DFT results

| Formula | Case | Method | Largest principal value of the PBEsol BTE lattice thermal conductivity tensor at 300 K [W/m-K] | PBEsol-BTE mean phonon thermal conductivity at 300 K neglecting phonon-isotope scattering [W/m-K] | Four-phonon scattering fraction for heat-carrying phonons at 300 K (BTE, PBEsol) [%] | Phonon mean free path at 50% cumulative lattice thermal conductivity at 300 K (BTE, PBEsol) [nm] | κ<sub>L</sub> along a at 300 K (PBEsol, phonon BTE) [W/m-K] | Lattice thermal conductivity along the b axis at 300 K from the Boltzmann transport equation with PBEsol [W/m-K] | experimental value |
|---|---|---|---|---|---|---|---|---|---|
| chalcopyrite copper gallium sulfide | temperature: 300 | GGA-PBEsol | 15.69 | 15.08 | 14.9 | 255.4 | 14.56 | 14.56 | thermal conductivity = 9.3 W/(m K) (295 K) |